cubic Y2O3 (Ia-3), Ge on Y's site next to interstitial H by HSE06 => metastable charge-state transition level (−/2−) referenced to the VBM 3.52 eV, metastable charge-state transition level (−/2−) under the CBM 2.14 eV, metastable charge-state transition level (2−/3−) referenced to the VBM 5.52 eV, metastable charge-state transition level (2−/3−) under the CBM 0.14 eV
ZnAu₂Br₄ (I-42m) by r2SCAN+rVV10 => electron band mass 0.23 m_e
MoAgPt (I4mm) by PET-OMAD-S (machine-learned potential) => softest optical mode frequency at q = 0 (negative if unstable) 102.1 cm⁻¹
Ba₂Pt₆InGe (C2/m) by r2SCAN => abs. cross section per particle volume (small sphere in water, 400–700 nm) 16 μm²/μm³, abs. cross section per particle volume (small sphere in water, 700–1350 nm) 5.9 μm²/μm³
SrBi5O9 (P1) by r2SCAN+rVV10 => Bi–O nearest-neighbor distance 2.04 Å, Sr–O nearest-neighbor distance 2.55 Å
Y₂ScPt₂In₃ (Amm2) by r2SCAN => compression modulus 92 GPa
RaYb₂CoO₅ (Immm) by r2SCAN+U => average QTAIM atomic volume of Ra 25.1 Å3, average QTAIM atomic volume of Yb 12.3 Å3, average QTAIM atomic volume of Co 8.7 Å3, average QTAIM atomic volume of O 13.0 Å3
Fe₂O(PO₄) (C2/c) by r2SCAN+U => lowest optical phonon frequency 100 cm⁻¹
La₂ScIr₄Ge₃ (P-4m2) by r2SCAN => Ir 5d orbital occupancy per atom 8.1, occupied Ir 5d band centre relative to E_F -2.88 eV, Ge 4s orbital occupancy per atom 1.4, occupied Ge 4s band centre relative to E_F -9.46 eV, Ge 4p orbital occupancy per atom 2.9, occupied Ge 4p band centre relative to E_F -3.84 eV
MgMnAu₂, (110) thin film, ≈9 Å thick, Mg → Cd substitution at the outermost Mg sites by r2SCAN => work function 4.5 eV
Na3La2NdTe6 (C2/m) by r2SCAN+rVV10 shifted to the HSE06 gap => RI (long-wavelength limit) 2.60, ε_inf 6.76, real part of the complex refractive index at 589 nm 2.95, Δn(λ → ∞) 0.146, optical birefringence at 589 nm 0.238, photon energy hν at the 1 per micron onset of direct absorption 2.73 eV
amorphous silicon-hydrogen (76 at.% Si and 24 at.% H, 2.129 g/cm3) by r2SCAN+rVV10 (remark: a learned potential made the glass) => minimum thermal conductivity κ_min at 300 K from the Cahill model 1.1 W/m·K, Cahill-Pohl minimum thermal conductivity at high temperature 1.3 W/m·K, longitudinal sound velocity 7.09 km/s, transverse sound velocity 4.10 km/s
beta-mercury(II) iodate by r2SCAN+rVV10 shifted to the HSE06 gap => refractive index at 589 nm for light polarized at 33° to a 2.13, n(589 nm) at 46° from c 2.16, refractive index at 589 nm for light polarized along b 2.21
4H-tin(IV) sulfide, under 8 GPa by LDA => V/N 19 Å^3/atom
CaV₂O₅ (Pmmn), Ca 2p3/2 core level by HSE06 => binding energy E_B (E_VBM = 0) 344.31 eV
rock-salt titanium mononitride (Fm-3m) by r2SCAN+DMFT at 600 K => spectral weight on magnetic ions normalised to the total at the poorer edge of the DMFT energy gap, assigned 0 if there is no gap or a broad band sets it 0.00 %
BiSb5Te9 (P3m1) by r2SCAN+D3(BJ) => formation energy per atom -0.2 eV atom⁻¹
AuO (P2₁/c) by HSE06 => computed E_gap 1.2 eV
alumotantite (aluminium tantalate) by r2SCAN => V/N 10 Å^3/atom; vs measured: volume = 10.06 Å³/atom (diffraction)
Li2CaMg2Si2 (R-3m) by r2SCAN shifted to the HSE06 gap => computed excess of the optical onset over the energy gap 1.48 eV, photon energy hν at the 10 per micron onset of direct absorption 1.87 eV, absorption coefficient at 589 nm from direct transitions 24 per μm, ideal solar cell efficiency for a 0.5 μm thick absorber with direct absorption only 0.1 %
MoPt (P4/mmm), (101) surface, 9.0 Å film by MACE-MPA-0 (machine-learned potential) => surface energy σ 1.9 J m⁻²
1:2 ordered perovskite barium magnesium tantalate by r2SCAN => computed E_gap 3.9 eV
CaLaPd₂ (Pmc2₁) by r2SCAN => partial DOS of Ca 3d states at E_F per eV and Ca atom 0.40, partial DOS of La 5d states at E_F per eV and La atom 1.08, partial DOS of La 4f states at E_F per eV and La atom 0.085, partial DOS of Pd 4d states at E_F per eV and Pd atom 0.12
Rb2Sc2PaS6 (C2/m) by r2SCAN+rVV10 => valence band effective density of states N_v at 300 K 6.7e+20 cm^-3, E(VB) − E(VB−1) in the spin channel of the valence-band maximum 2.31 eV, splitting between the highest spin-up and highest spin-down valence states 2.23 eV
pyrite-type nickel disulfide by r2SCAN => per-axis rms displacement of Ni atoms from equilibrium at 298 K 0.077 Å, per-axis rms displacement of S atoms from equilibrium at 298 K 0.070 Å
CoV (Pm-3m), under uniaxial strain of -0.5% in the [110] direction by PBEsol => orbital magnetic moment of the most magnetic element 0.037 μ_B, total energy per atom referenced to zero strain 0.173 meV atom⁻¹, axial stress under uniaxial loading (tensile positive) -0.896 GPa
zinc(II) selenide (P4/nmm) by optB86b-vdW => theoretical density 5.37 g/cm3, energy relative to competing phases 166 meV atom⁻¹; vs measured: ZnSe (F-43m): density = 5.27 g/cm³ (Irtran 4)
Li₂AgF₆ (P2₁/c) by r2SCAN => shear modulus of elasticity 14 GPa, Young's modulus 38 GPa
ordered PbS₀.₄Se₀.₂Te₀.₄ (I4mm), under 2 GPa by r2SCAN => a 4.371 Å, lattice parameter c 31.15 Å, theoretical density 8.006 g/cm3, mean distance to the closest neighbouring atom 2.941 Å
Bi2SnSe4 (R-3m), ion: Sn, by: vacancy, directions: 1 by a search for hops corrected in HSE06 (with a learned potential, which alone relaxed some or all structures) => HSE06 hybrid-functional diffusion barrier of tin vacancies along the easiest route 1.63 eV
C₁₁H₉F₃N₄O₂ (P-1) by r2SCAN+rVV10 shifted to the HSE06 gap => computed excess of the optical onset over the energy gap 0.08 eV, photon energy hν at the 10 per micron onset of direct absorption 2.53 eV, absorption coefficient at 589 nm from direct transitions 0.00 per μm, ideal solar cell efficiency for a 0.5 μm thick absorber with direct absorption only 8.1 %
Ba2PtF6 (Cmce) by r2SCAN => hole effective mass along the b axis 5.0 m_e, hole effective mass along c 5.1 m_e